Simulation summary

[PBE+D3(BJ)] 4H-CdI2, two-dimensional crystal, 3 ML: cleavage energy = 0.23 J/m^2
[DFT (r2SCAN)] LaRhAl4Si2 (P4/mmm): ρ_calc = 4.64 g/cm3, signed distance to the hull of all other phases (positive above) = -48 meV per atom, energy of cohesion = 4.82 eV atom⁻¹, N(E_F) = 0.30 per eV per atom
[DFT (r2SCAN)] ZrNi2Cu (Pmmn): mean atomic volume = 13.3 A^3/atom
[DFT (r2SCAN)] KAuTe (Pmma): mean atomic volume = 36.5 A^3/atom; vs experiment: KAuTe (P63/mmc): volume 30.36 Å³/atom (diffraction)
[r²SCAN, with faces that PET-OMat relaxed and DFT didn't] LiCa (Pm-3m), face: (1 0 0): formation energy ΔE_f of a 5 nm nanocrystal, based on slabs optimized with a machine-learning force field alone = 0.107 eV atom⁻¹
[PBE+D3(BJ)] Janus SnSSe, at 1 GPa (remark: doubtful): ε(0) = 19.2
[DFT (r2SCAN)] Er7Tl (Fm-3m): mean atomic volume = 29.4 A^3/atom
[DFT (PBE)] Mg2PCl(11-20) (P3m1), film thickness 5.9 Å: nearest-neighbor distance averaged over all atoms = 2.481 Å, distance between the top and bottom atomic planes of the slab = 4.917 Å, shortest interatomic distance = 2.447 Å
[DFT (PBE)] NbSe2I2 (P-1): ρ_calc = 4.70 g/cm3, signed distance to the hull of all other phases (positive above) = -20 meV per atom, energy of cohesion = 3.56 eV atom⁻¹
[DFT (r2SCAN)] TaWTi2 (F-43m), lattice fixed to that of TaWMo2: N(E) within ~0.2 eV of E_F = 1.028 states/eV per atom, ⟨v_F⟩ = 4.547 10⁵ m/s, spin polarisation in the vicinity of the Fermi level = 18.31 %, largest on-site spin moment = 0.942 Bohr magnetons
[DFT (r2SCAN)] shandite-type Rh3Pb2Se2: calculated VBM–CBM gap = 0.00 eV
[DFT (PBEsol)] Zr2NbCN2 (P3m1): min. optical phonon freq. at Γ (imag. as negative) = 142.9 cm⁻¹, basal-plane ρ_e-ph at 300 K = 26.86 μΩ cm, 300 K lattice-scattering resistivity along c = 22.90 μΩ cm, dimensionless electron–phonon coupling λ_el-ph = 0.861, electron MFP at 300 K = 4.082 nm
[DFT (r2SCAN)] NbRuRhCu (P4mm), lattice fixed to that of NbRuRhAl: N(E) within ~0.2 eV of E_F = 0.542 states/eV per atom, ⟨v_F⟩ = 3.924 10⁵ m/s, ħω_p (directional average) = 4.275 eV, ħω_p,ab = 4.784 eV, Drude plasma energy ħω_p along the c axis = 3.010 eV, ⟨ρλ⟩ (orientational average) = 14.03 10⁻¹⁶ Ω m²
[DFT (r2SCAN)] RbLiPdAs2 (Cmcm): magnetic moment per atom = 0.00 μ_B/atom
[DFT (r2SCAN)] NbHfCN (P4/mmm) (remark: without LO-TO splitting): highest phonon wavenumber at q = 0 (without LO–TO splitting) = 576 cm⁻¹
[r²SCAN+rVV10] LiOsO4 (P2/c): ρ_calc = 6.80 g/cm3, signed distance to the hull of all other phases (positive above) = 8 meV per atom, energy of cohesion = 5.00 eV atom⁻¹, N(E_F) = 0.31 per eV per atom